First-principles data

According to r2SCAN, KSnC3Sb (P-3m1) has a r2SCAN resistivity of a square wire of width 8 nm at 300 K of 25.0 uOhm cm. According to HSE06@PBE, BaAlGeH (P3m1) ((0001)-plane biaxial strain: -2%) has a computed band gap Eg of 1.3 eV. According to HSE06@PBE, Mg3CdZn2S6 (P3m1) (using the Mg3CdZn2Se6 cell parameters) has a computed minimum direct band gap of 2.408 eV. According to r2SCAN, for the best-conducting or the mean polarisation, Sc2PtAu (P4/mmm) (remark: above a zero of ε1 at 2.45 eV that is too damped to count) has a first plasmon energy Ep (best-conducting or mean polarisation) of 11.91 eV. According to r2SCAN, La2ReO5 (I4/m) has a net magnetization of 0.0 μB/atom. According to PBEsol, Mg2RhAl (F-43m) has a net magnetization of 0.0 μB/atom. At the r2SCAN level, LiGaSi2N4 (I-4) shows a Debye average elastic wave velocity (vm) of 6.22 km s⁻¹, a maximum sound velocity over all directions of 10.55 km s⁻¹, a minimum sound velocity over all directions of 4.25 km s⁻¹, a characteristic acoustic impedance of the polycrystalline material of 38.5 MRayl and a minimum lattice thermal conductivity at 300 K (Cahill model) of 1.66 W/(m K). According to PBE, K3LiPd2O6 (C2/m) (no spin) has a V/N of 13 A^3/atom. At the HSE06 level, K2TaBiO6 (Fm-3m) shows a computed band gap Eg of 2.1 eV. At the PET-OMat-S (machine-learned potential) level, ZnSe ([001] axis strained uniaxially by +1%) shows an average lattice thermal conductivity at 300 K of 15.28 W/(m K), a 300 K lattice thermal conductivity (LTC) transverse to the c axis of 15.04 W/(m K), a c-axis lattice thermal conductivity at 300 K of 15.76 W/(m K) and a lattice thermal conductivity (κxx + κyy + κzz)/3 at 300 K with one isotope per element of 16.09 W/(m K). Measurements on unstrained ZnSe (cubic, F-43m) find a thermal conductivity of 18 W/(m K) (single crystal). Measurements on unstrained ZnSe (sphalerite, F-43m) find a thermal conductivity of 19 W/(m K). At the SevenNet-0+D3(BJ) (machine-learned potential) level, a free-standing 2D crystal of CdI2-type SnSe2 (4 layers thick) shows a cleavage energy of 0.3 J/m2. At the PBEsol level, YGa2 (P6/mmm) (under an applied pressure of 4 GPa) shows a near-Fermi-level density of states (DOS, window half-width ≈ 0.2 eV) of 0.441 states/eV per atom, an average Fermi velocity of 6.000 10⁵ m/s, an intraband plasma frequency ωp (isotropic average) of 4.912 eV, an in-plane Drude plasma frequency of 5.282 eV, a c-axis Drude plasma frequency of 4.072 eV and a ρ × λ (directional average) of 14.31 10⁻¹⁶ Ω m². According to MACE-MPA-0 (machine-learned potential), CaC6 (Pm-3m) has a formation energy per atom of 1.3 eV per atom. At the a Pourbaix diagram (r2SCAN, with tabulated energies of ions and oxides) level, ullmannite-type NiSbSe shows a dissolved plus gaseous atom fraction on an O- and H-free basis (pH = 0, E = 0 V) of 50 %, a PBR based on oxygen-containing solid products (pH 0, 0 V) of 0.0 and a Gibbs free energy relative to the stable Pourbaix phases at 0 V and pH 0 of 0.28 eV per atom. According to GW (G0W0@PBE), AlBNP (P3m1) has a computed minimum direct band gap of 2.364 eV. At the HSE06@PBE level, cubic double perovskite Ba2MgWO6 (under an applied pressure of 2.5 GPa) shows a computed band gap Eg of 4.7 eV. At the r2SCAN level, SrTcRhSi2 (P4/nmm) (spin-paired calculation) shows an elastic shear modulus of 59.2 GPa and a modulus of elasticity in tension of 144 GPa. At the PBE level, LiFePO4 (R-3) ((0001)-plane biaxial strain: +1.5%) (remark: not the ground state) shows a lattice strain perpendicular to the (0001) planes of -0.995 %. At the GFN1-xTB (tight binding) level, AlAs ([110] axis strained uniaxially by +3%) shows a V/N of 22 A^3/atom. When unstrained AlAs (F-43m) is measured, the volume is 22.67 Å³/atom (diffraction). At the PBE level, Pb2SnF6 (P-1) shows a formation energy per atom of -2.3 eV per atom. According to PET-OMat-S (machine-learned potential), WNbGeSi3 (P4mm) has a frequency of the lowest Γ-point optical mode (negative values denote imaginary frequencies) of 130.0 cm⁻¹. At the r2SCAN+U level, Li3Fe2PdF12 (Cmm2) shows a V/N of 11 A^3/atom. According to PET-OMat-S (machine-learned potential), 2H-ZnS has a V/N of 20 A^3/atom. Measurements on it find a volume of 19.81 Å³/atom (diffraction). According to rev-vdW-DF2, a sheet of HfPtS4 (C2/m) (1 layer) has a cleavage energy of 0.4 J/m2. At the r2SCAN+U level, CaCrO2 (P4/mmm) shows a net magnetization of 0.0 μB/atom. At the a fit to the RPA's screening (on r2SCAN's bands) level, NaAcPo2 (R-3m) shows an inverse screening length of 1.11 Å⁻¹. At the vdW-DF-cx level, Mg2TeBr2 (R-3m) shows a mass density of 4.12 g/cc. According to PBEsol, InAlP2 (P3m1) has a V/N of 23 A^3/atom. At the r2SCAN level, AlB2-type LuB2 shows a near-Fermi-level density of states (DOS, window half-width ≈ 0.2 eV) of 0.261 states/eV per atom, an average Fermi velocity of 7.269 10⁵ m/s, an intraband plasma frequency ωp (isotropic average) of 5.851 eV, an in-plane Drude plasma frequency of 5.930 eV, a c-axis Drude plasma frequency of 5.690 eV and a ρ × λ (directional average) of 10.89 10⁻¹⁶ Ω m². According to r2SCAN, KTlF4 (P2/c) has a V/N of 15 A^3/atom. According to vdW-DF-cx, MgPtO3 (R-3) has a net magnetization of 0.0 μB/atom. According to r2SCAN, BaV3S6I2 (P321) (remark: the magnetic order is undecided) has a maximum local moment m_max of 0.92 Bohr magnetons, a magnetization of 0.10 T and a FM stabilisation energy against the most favourable competing order of 0.0 meV per magnetic atom.